DFT results

Within DFT-r2SCAN, SrMgZn2F8 (Cmmm) (+2.4% biaxial strain in the (001) plane) is found to have a minimum optical phonon frequency ω_min at the Γ point (imaginary modes negative) of 54.07 cm-1, an average high-frequency dielectric constant of 2.176 and a n_avg (long-wavelength limit, mean over directions) of 1.475.

MgAgAs-type ErAuSn (T = 300 K) was studied in DFT-r2SCAN, where its upper cut-off frequency enclosing 50% of the integrated spectral thermal conductivity κ(ω) equals 45 cm-1 and its upper cut-off frequency enclosing 90% of the integrated spectral thermal conductivity κ(ω) equals 115 cm-1.

Within r2SCAN+rVV10, ordered Hg0.5Cd0.5O (C2/m) is found to have an atomic volume of 15 Å³ per atom. As measured, Hg0.5Cd0.5O (C2/m) has a volume of 15.04 Å³/atom (diffraction).

MnFeCoSi (F-43m) was studied in DFT-HSE06 (remark: doubtful), where its largest atomic spin magnetic moment equals 3.429 μ_B. Experiment gives it an ordered moment of 2.22 μB (polycrystal, for Mn, 295 K, XMCD sum rules).

Sr2Pt4As2P (I-4m2) was studied in DFT-r2SCAN, where its N_4d(E_F) of Sr in states/(eV·Sr atom) equals 0.22, its N_5d(E_F) of Pt in states/(eV·Pt atom) equals 0.82, its N_4s(E_F) of As in states/(eV·As atom) equals 0.023, its N_4p(E_F) of As in states/(eV·As atom) equals 0.54 and its N_3p(E_F) of P in states/(eV·P atom) equals 0.37.

Within DFT-HSE06, a substitutional fluorine impurity at the tellurium site (F_Te) in CdInSbTe (R3m) is found to have a (+/0) charge transition level above the VBM of 0.81 eV and a (+/0) charge transition level below the CBM of 0.00 eV.

Within DFT-PBEsol, LiMgSeI (R3m) is found to have a Θ_D (elastic) of 183.7 K.

Within r2SCAN+rVV10, ZrCu8In3 (R3m) is found to have a density of 9.06 g/cc, an E_hull (compound itself excluded from the hull) of -8 meV per atom, a cohesive energy (E_coh) of 4.04 eV atom⁻¹ and a DOS at E_F of 0.27 per eV per atom.

AuGaSe2 (P42/m) was studied in DFT-PBEsol, where its calculated energy band gap equals 1.9 eV.

Within diffusion Monte Carlo on cohesion (with LDA's fixed nodes, against r2SCAN+rVV10), CaAl12Si4O27 (P-3) is found to have a cohesive energy correction ΔE_coh from diffusion quantum Monte Carlo of -0.12 eV atom⁻¹.

Within r2SCAN with HSE06 band edges, Hf vacancy in HfO2 (Pca21) is found to have a FWHM at 300 K of the luminescence from electron capture by a centre of charge -3 of 0.78 eV.

GeSi7 (P-43m) was studied in DFT-r2SCAN, where its dω/dP of the highest-frequency phonon equals 5.6 cm-1/GPa, its mode Grüneisen parameter γ(ω_max) equals 1.04, its lowest mode Grüneisen parameter γ_i, excluding modes below 50 cm-1 equals -1.5 and its B equals 94 GPa.

La2NP (P4/nmm) (at 2 GPa) was studied in DFT-r2SCAN, where its atomic volume equals 24 Å³ per atom.

VMoO2 (R-3m) was studied in DFT-r2SCAN, where its minimum optical phonon frequency ω_min at the Γ point (imaginary modes negative) equals 142.9 cm-1.

Within HISS, HfFeCd4 (F-43m) (using the HfFeZn4 cell parameters) (remark: doubtful: the gap is so narrow that the bands may be crossed or inverted) is found to have a calculated lowest direct bandgap of 0.190 eV.

Within vdW-DF, MgRh2Ni (100) (I-4m2) (5.6 Å thin film) is found to have a WF of 4.2 eV.

Within DFT-r2SCAN, La2Ge2VN5 (Cmc21) (without spin polarization) is found to have a density of 5.29 g/cc, a cohesive energy (E_coh) of 5.35 eV atom⁻¹ and a DOS at E_F of 0.055 per eV per atom.

Within vdW-DF-C09, HfZrTi2Te8 (P2/m) (periodic 2/2 multilayer) is found to have a density of states within about 0.4 eV of the Fermi energy of 0.450 states/eV per atom.

ZnS0.875Se0.125/Al0.75Ga0.25P on AlP(110) was studied in HSE06 + spin-orbit coupling (remark: this method failed a lab check: barrier for electrons), where its CBO (second layer − the first layer) equals -0.162 eV.

Within DFT-r2SCAN, La3CuSiS7 (P63) is found to have an electron effective mass in the ab plane of 1.4 m₀ and a m_e* along c of 0.71 m₀.

Within r2SCAN+rVV10, LiHgI3 (Cmc21) is found to have a calculated electronic band gap of a single layer of 2.24 eV and a calculated SOC-included band gap E_g of the monolayer of 1.99 eV.

Within DFT-r2SCAN, BaAuGa3 (Cmcm) is found to have a width of the hyperbolic region of 0.00 eV and a mean imaginary part of the interband dielectric function from 800 to 2500 nm of 33.

LaYS2 (R3m) was studied in DFT-PBEsol, where its ⟨ρλ⟩ (orientational average) equals 36.78 10⁻¹⁶ Ω m², its in-plane ρλ product equals 31.48 10⁻¹⁶ Ω m², its ρλ product along [001] equals 55.43 10⁻¹⁶ Ω m², its Voigt-Reuss-Hill Poisson ratio ν_VRH equals 0.264, its longitudinal wave speed c_L in a polycrystal equals 5.414 km/s and its v_t (polycrystal) equals 3.066 km/s.

CuCOBr (Pmn21) was studied in DFT (LDA), where its minimum optical phonon frequency ω_min at the Γ point (imaginary modes negative) equals 64.35 cm-1.